When Heusler ScNi2In is calculated with GGA-PBEsol, the lowest optical phonon at the zone centre (negative if imaginary) is 126.6 cm⁻¹, the mean linear thermal expansion coefficient at 300 K is 13.22 10⁻⁶/K, the mean Grüneisen parameter at 300 K is 1.982, the heat capacity at constant pressure at 300 K is 98.60 J/(mol K) and the entropy at 298.15 K is 137.84 J/(mol K).
When scheelite SrWO4 [#88] is calculated with GGA-PBEsol, the lowest optical phonon at the zone centre (negative if imaginary) is 67.46 cm⁻¹, the mean linear thermal expansion coefficient at 300 K is 11.75 10⁻⁶/K, the mean Grüneisen parameter at 300 K is 1.136, the heat capacity at constant pressure at 300 K is 116.58 J/(mol K) and the entropy at 298.15 K is 141.78 J/(mol K). Experiment gives it a linear thermal expansion coefficient of 5.86 10⁻⁶/K (scheelite, in the basal plane, 303 K, X-ray powder diffraction), a heat capacity of 125.5 J/(mol K) (298 K) and a standard entropy of 138 J/(mol K) (tetragonal).
We ran GGA-PBEsol on CsAu3Se2 [#164] and found that its lowest optical phonon at the zone centre (negative if imaginary) is 36.82 cm⁻¹, its mean linear thermal expansion coefficient at 300 K is 38.14 10⁻⁶/K, its mean Grüneisen parameter at 300 K is 0.966, its heat capacity at constant pressure at 300 K is 150.30 J/(mol K) and its entropy at 298.15 K is 316.56 J/(mol K).
When Sr2NH [R-3m] is calculated with GGA-PBEsol, the lowest optical phonon at the zone centre (negative if imaginary) is 107.5 cm⁻¹, the mean linear thermal expansion coefficient at 300 K is 14.26 10⁻⁶/K, the mean Grüneisen parameter at 300 K is 1.042, the heat capacity at constant pressure at 300 K is 82.56 J/(mol K) and the entropy at 298.15 K is 100.44 J/(mol K).
We ran PET-OMAD-S (machine-learned potential) on Be2C [#225] and found that its lowest optical phonon at the zone centre (negative if imaginary) is 653.6 cm⁻¹, its mean linear thermal expansion coefficient at 300 K is 7.111 10⁻⁶/K, its mean Grüneisen parameter at 300 K is 1.307, its heat capacity at constant pressure at 300 K is 38.79 J/(mol K) and its entropy at 298.15 K is 19.278 J/(mol K). As measured, Be2C (Fm-3m) has a linear thermal expansion coefficient of 10.4 10⁻⁶/K (mean from room temperature to between 540 and 980 C), a heat capacity of 41.97 J/(mol K) (ceramic, 302 to 372 K, 2-12 wt% impurities or additions, over 90% dense) and a standard entropy of 16.3 J/(mol K) (298 K).
We ran GGA-PBEsol on half-Heusler NbCoSb [F-43m] and found that its lowest optical phonon at the zone centre (negative if imaginary) is 198.9 cm⁻¹, its mean linear thermal expansion coefficient at 300 K is 8.552 10⁻⁶/K, its mean Grüneisen parameter at 300 K is 1.883, its heat capacity at constant pressure at 300 K is 74.58 J/(mol K) and its entropy at 298.15 K is 104.67 J/(mol K).
We ran PET-OMAD-S (machine-learned potential) on KLaS2 [#166] and found that its lowest optical phonon at the zone centre (negative if imaginary) is 91.13 cm⁻¹, its mean linear thermal expansion coefficient at 300 K is 3.761 10⁻⁶/K, its mean Grüneisen parameter at 300 K is 0.295, its heat capacity at constant pressure at 300 K is 95.72 J/(mol K) and its entropy at 298.15 K is 149.60 J/(mol K).
When ordered Cd0.5Zn0.5Te [#115] is calculated with GGA-PBEsol, the lowest optical phonon at the zone centre (negative if imaginary) is 31.98 cm⁻¹, the mean linear thermal expansion coefficient at 300 K is 6.932 10⁻⁶/K, the mean Grüneisen parameter at 300 K is 0.728, the heat capacity at constant pressure at 300 K is 48.66 J/(mol K) and the entropy at 298.15 K is 88.74 J/(mol K).
When B32 LiZn is calculated with GGA-PBEsol, the lowest optical phonon at the zone centre (negative if imaginary) is 149.4 cm⁻¹, the mean linear thermal expansion coefficient at 300 K is 27.28 10⁻⁶/K, the mean Grüneisen parameter at 300 K is 1.481, the heat capacity at constant pressure at 300 K is 46.40 J/(mol K) and the entropy at 298.15 K is 57.90 J/(mol K).
When layered LiRhO2 is calculated with PET-OMAD-S (machine-learned potential), the lowest optical phonon at the zone centre (negative if imaginary) is 166.5 cm⁻¹, the mean linear thermal expansion coefficient at 300 K is 14.02 10⁻⁶/K, the thermal expansion coefficient across the c axis at 300 K is 15.93 10⁻⁶/K, the thermal expansion coefficient along the c axis at 300 K is 10.22 10⁻⁶/K, the mean Grüneisen parameter at 300 K is 1.385 and the heat capacity at constant pressure at 300 K is 79.20 J/(mol K).
We ran GGA-PBEsol on hcp Mg [#194] and found that its lowest optical phonon at the zone centre (negative if imaginary) is 129.0 cm⁻¹, its mean linear thermal expansion coefficient at 300 K is 22.65 10⁻⁶/K, its thermal expansion coefficient across the c axis at 300 K is 21.77 10⁻⁶/K, its thermal expansion coefficient along the c axis at 300 K is 24.40 10⁻⁶/K, its mean Grüneisen parameter at 300 K is 1.472 and its heat capacity at constant pressure at 300 K is 24.45 J/(mol K). Experiment gives Mg (P63/mmc) a linear thermal expansion coefficient of 25 10⁻⁶/K (293 K), a linear thermal expansion coefficient of 26.1 10⁻⁶/K (hcp, single crystal, in the basal plane, 293 to 373 K, direct dilatometry), a linear thermal expansion coefficient of 26 10⁻⁶/K (along c, 293 K), a Grüneisen parameter of 1.42 and a heat capacity of 25 J/(mol K) (hcp).
We ran GGA-PBEsol on AuAg2In [P-3m1] and found that its lowest optical phonon at the zone centre (negative if imaginary) is 49.04 cm⁻¹, its mean linear thermal expansion coefficient at 300 K is 21.71 10⁻⁶/K, its thermal expansion coefficient across the c axis at 300 K is 26.40 10⁻⁶/K, its thermal expansion coefficient along the c axis at 300 K is 12.34 10⁻⁶/K, its mean Grüneisen parameter at 300 K is 2.970 and its heat capacity at constant pressure at 300 K is 104.44 J/(mol K).
When Cu3Au-type ScPt3 is calculated with GGA-PBEsol, the lowest optical phonon at the zone centre (negative if imaginary) is 125.9 cm⁻¹, the mean linear thermal expansion coefficient at 300 K is 8.706 10⁻⁶/K, the mean Grüneisen parameter at 300 K is 2.300, the heat capacity at constant pressure at 300 K is 98.32 J/(mol K) and the entropy at 298.15 K is 142.16 J/(mol K).
When rhombohedral Al4C3 (under an applied pressure of 20 GPa) is calculated with GGA-PBEsol, the lowest optical phonon at the zone centre (negative if imaginary) is 163.7 cm⁻¹, the mean linear thermal expansion coefficient at 300 K is 3.349 10⁻⁶/K, the thermal expansion coefficient across the c axis at 300 K is 2.885 10⁻⁶/K, the thermal expansion coefficient along the c axis at 300 K is 4.276 10⁻⁶/K, the mean Grüneisen parameter at 300 K is 0.987 and the heat capacity at constant pressure at 300 K is 106.96 J/(mol K). Experiment gives Al4C3 (R-3m) at ambient pressure a heat capacity of 116.1 J/(mol K) (298.15 K).
We ran PET-OMAD-S (machine-learned potential) on antifluorite Na2O and found that its lowest optical phonon at the zone centre (negative if imaginary) is 237.8 cm⁻¹, its mean linear thermal expansion coefficient at 300 K is 26.29 10⁻⁶/K, its mean Grüneisen parameter at 300 K is 1.428, its heat capacity at constant pressure at 300 K is 69.45 J/(mol K) and its entropy at 298.15 K is 77.04 J/(mol K). In experiments on Na2O (Fm-3m), the heat capacity is 69.1 J/(mol K) (298 K) and the standard entropy is 72.8 J/(mol K) (298 K).
We ran PET-OMAD-S (machine-learned potential) on ordered Nb0.5Ta0.5W [#123] and found that its lowest optical phonon at the zone centre (negative if imaginary) is 125.2 cm⁻¹, its mean linear thermal expansion coefficient at 300 K is 6.541 10⁻⁶/K, its mean Grüneisen parameter at 300 K is 1.841, its heat capacity at constant pressure at 300 K is 48.14 J/(mol K) and its entropy at 298.15 K is 70.10 J/(mol K).
We ran GGA-PBEsol on CuAl [#166] and found that its lowest optical phonon at the zone centre (negative if imaginary) is 104.3 cm⁻¹, its mean linear thermal expansion coefficient at 300 K is 17.74 10⁻⁶/K, its mean Grüneisen parameter at 300 K is 2.137, its heat capacity at constant pressure at 300 K is 47.84 J/(mol K) and its entropy at 298.15 K is 60.28 J/(mol K). When CuAl (C2/m) is measured, the linear thermal expansion coefficient is 11.9 10⁻⁶/K and the heat capacity is 48.2 J/(mol K) (298 K).
When HfAu2Al [Fm-3m] is calculated with GGA-PBEsol, the lowest optical phonon at the zone centre (negative if imaginary) is 83.43 cm⁻¹, the mean linear thermal expansion coefficient at 300 K is 11.40 10⁻⁶/K, the heat capacity at constant pressure at 300 K is 99.72 J/(mol K) and the entropy at 298.15 K is 189.04 J/(mol K).
We ran GGA-PBEsol on hexagonal close-packed Os (under an applied pressure of 1.5 GPa) and found that its lowest optical phonon at the zone centre (negative if imaginary) is 169.3 cm⁻¹, its mean linear thermal expansion coefficient at 300 K is 4.563 10⁻⁶/K, its thermal expansion coefficient across the c axis at 300 K is 4.090 10⁻⁶/K, its thermal expansion coefficient along the c axis at 300 K is 5.509 10⁻⁶/K, its mean Grüneisen parameter at 300 K is 2.103 and its heat capacity at constant pressure at 300 K is 24.16 J/(mol K). Experiment gives Os (P63/mmc) at ambient pressure a linear thermal expansion coefficient of 5 10⁻⁶/K (273 to 373 K) and a Grüneisen parameter of 2.1 (295 K, Grüneisen's first rule). Experiment gives Os (hcp, P63/mmc) at ambient pressure a linear thermal expansion coefficient of 4.9 10⁻⁶/K (in the basal plane) and a linear thermal expansion coefficient of 5.8 10⁻⁶/K (along c, 323 K). Experiment gives Os (hexagonal, P63/mmc) at ambient pressure a heat capacity of 24.7 J/(mol K) (298 K).
When ordered Zn0.5Cd0.5Se0.5Te0.5 [#25] is calculated with GGA-PBEsol, the lowest optical phonon at the zone centre (negative if imaginary) is 41.04 cm⁻¹, the mean linear thermal expansion coefficient at 300 K is 6.445 10⁻⁶/K, the mean Grüneisen parameter at 300 K is 0.693, the heat capacity at constant pressure at 300 K is 48.34 J/(mol K) and the entropy at 298.15 K is 84.58 J/(mol K).
We ran GGA-PBEsol on Hf2ZrC3 [P-3m1] and found that its lowest optical phonon at the zone centre (negative if imaginary) is 123.1 cm⁻¹, its mean linear thermal expansion coefficient at 300 K is 5.301 10⁻⁶/K, its thermal expansion coefficient across the c axis at 300 K is 5.363 10⁻⁶/K, its thermal expansion coefficient along the c axis at 300 K is 5.178 10⁻⁶/K, its mean Grüneisen parameter at 300 K is 1.567 and its heat capacity at constant pressure at 300 K is 113.58 J/(mol K).
When ordered Ge0.75Si0.25 [#115] is calculated with PET-OMAD-S (machine-learned potential), the lowest optical phonon at the zone centre (negative if imaginary) is 83.62 cm⁻¹, the mean linear thermal expansion coefficient at 300 K is 4.269 10⁻⁶/K, the thermal expansion coefficient across the c axis at 300 K is 1.507 10⁻⁶/K, the thermal expansion coefficient along the c axis at 300 K is 9.792 10⁻⁶/K, the mean Grüneisen parameter at 300 K is 0.529 and the heat capacity at constant pressure at 300 K is 22.47 J/(mol K).
We ran GGA-PBEsol on Al2PN [#160] and found that its lowest optical phonon at the zone centre (negative if imaginary) is 72.80 cm⁻¹, its mean linear thermal expansion coefficient at 300 K is 4.322 10⁻⁶/K, its thermal expansion coefficient across the c axis at 300 K is 5.936 10⁻⁶/K, its thermal expansion coefficient along the c axis at 300 K is 1.095 10⁻⁶/K, its mean Grüneisen parameter at 300 K is 0.685 and its heat capacity at constant pressure at 300 K is 75.92 J/(mol K).
When TaN [#194] is calculated with GGA-PBEsol, the lowest optical phonon at the zone centre (negative if imaginary) is 121.5 cm⁻¹, the mean linear thermal expansion coefficient at 300 K is 4.648 10⁻⁶/K, the thermal expansion coefficient across the c axis at 300 K is 6.032 10⁻⁶/K, the thermal expansion coefficient along the c axis at 300 K is 1.879 10⁻⁶/K, the mean Grüneisen parameter at 300 K is 1.696 and the heat capacity at constant pressure at 300 K is 38.06 J/(mol K). Experimentally, TaN (hcp) has a linear thermal expansion coefficient of 3.6 10⁻⁶/K. Experimentally, TaN (hexagonal) has a heat capacity of 40.6 J/(mol K) (298 K). Experimentally, TaN (phase not stated) has a linear thermal expansion coefficient of 3.6 10⁻⁶/K (300 to 973 K) and a linear thermal expansion coefficient of 3.6 10⁻⁶/K (294 to 977 K, approximate).
When hcp Re (under an applied pressure of 8 GPa) is calculated with PET-OMAD-S (machine-learned potential), the lowest optical phonon at the zone centre (negative if imaginary) is 120.2 cm⁻¹, the mean linear thermal expansion coefficient at 300 K is 8.661 10⁻⁶/K, the thermal expansion coefficient across the c axis at 300 K is 8.550 10⁻⁶/K, the thermal expansion coefficient along the c axis at 300 K is 8.885 10⁻⁶/K, the mean Grüneisen parameter at 300 K is 3.373 and the heat capacity at constant pressure at 300 K is 24.61 J/(mol K). As measured, Re (P63/mmc) at ambient pressure has a linear thermal expansion coefficient of 6.25 10⁻⁶/K (along c, 293 to 1200 K), a Grüneisen parameter of 2.44 and a heat capacity of 25.5 J/(mol K) (298.15 K, evaluated compilation). As measured, Re (hcp (A3), P63/mmc) at ambient pressure has a linear thermal expansion coefficient of 6.7 10⁻⁶/K (in the basal plane, 293 to 773 K). As measured, Re (hexagonal, P63/mmc) at ambient pressure has a linear thermal expansion coefficient of 6.6 10⁻⁶/K.
We ran GGA-PBEsol on hexagonal close-packed Zr (under an applied pressure of 3 GPa) and found that its lowest optical phonon at the zone centre (negative if imaginary) is 63.40 cm⁻¹, its mean linear thermal expansion coefficient at 300 K is 4.211 10⁻⁶/K, its mean Grüneisen parameter at 300 K is 0.719, its heat capacity at constant pressure at 300 K is 24.90 J/(mol K) and its entropy at 298.15 K is 40.35 J/(mol K). In experiments on Zr (P63/mmc) at ambient pressure, the Grüneisen parameter is 0.771 and the standard entropy is 39 J/(mol K) (298.15 K, evaluated compilation). In experiments on Zr (hexagonal, P63/mmc) at ambient pressure, the heat capacity is 25.2 J/(mol K) (298 K). In experiments on Zr (α (hexagonal), P63/mmc) at ambient pressure, the linear thermal expansion coefficient is 5.8 10⁻⁶/K.
We ran PET-OMAD-S (machine-learned potential) on LiAu2Al [#225] and found that its lowest optical phonon at the zone centre (negative if imaginary) is 78.39 cm⁻¹, its mean linear thermal expansion coefficient at 300 K is 19.36 10⁻⁶/K, its mean Grüneisen parameter at 300 K is 2.361, its heat capacity at constant pressure at 300 K is 94.64 J/(mol K) and its entropy at 298.15 K is 146.24 J/(mol K).
We ran PET-OMAD-S (machine-learned potential) on Co2ZrSi2 [#139] (under an applied pressure of 5 GPa) and found that its lowest optical phonon at the zone centre (negative if imaginary) is 180.9 cm⁻¹, its mean linear thermal expansion coefficient at 300 K is 7.629 10⁻⁶/K, its mean Grüneisen parameter at 300 K is 1.735, its heat capacity at constant pressure at 300 K is 105.90 J/(mol K) and its entropy at 298.15 K is 109.10 J/(mol K).
When pyrite-type AuSb2 is calculated with GGA-PBEsol, the lowest optical phonon at the zone centre (negative if imaginary) is 39.93 cm⁻¹, the mean linear thermal expansion coefficient at 300 K is 9.459 10⁻⁶/K, the mean Grüneisen parameter at 300 K is 1.502, the heat capacity at constant pressure at 300 K is 74.70 J/(mol K) and the entropy at 298.15 K is 134.22 J/(mol K). In experiments on it, the heat capacity is 79.5 J/(mol K) (298 K) and the standard entropy is 119.2 J/(mol K) (298 K).
We ran GGA-PBEsol on RuMo [P-6m2] and found that its lowest optical phonon at the zone centre (negative if imaginary) is 139.9 cm⁻¹, its mean linear thermal expansion coefficient at 300 K is 7.164 10⁻⁶/K, its thermal expansion coefficient across the c axis at 300 K is 7.963 10⁻⁶/K, its thermal expansion coefficient along the c axis at 300 K is 5.566 10⁻⁶/K, its mean Grüneisen parameter at 300 K is 2.332 and its heat capacity at constant pressure at 300 K is 49.06 J/(mol K).
We ran GGA-PBEsol on CaNi2Si2 [#139] and found that its lowest optical phonon at the zone centre (negative if imaginary) is 141.4 cm⁻¹, its mean linear thermal expansion coefficient at 300 K is 11.77 10⁻⁶/K, its mean Grüneisen parameter at 300 K is 1.616, its heat capacity at constant pressure at 300 K is 114.95 J/(mol K) and its entropy at 298.15 K is 131.05 J/(mol K).
When Li2AgPb [#216] is calculated with PET-OMAD-S (machine-learned potential), the lowest optical phonon at the zone centre (negative if imaginary) is 108.9 cm⁻¹, the mean linear thermal expansion coefficient at 300 K is 27.77 10⁻⁶/K, the mean Grüneisen parameter at 300 K is 1.733, the heat capacity at constant pressure at 300 K is 97.08 J/(mol K) and the entropy at 298.15 K is 150.64 J/(mol K).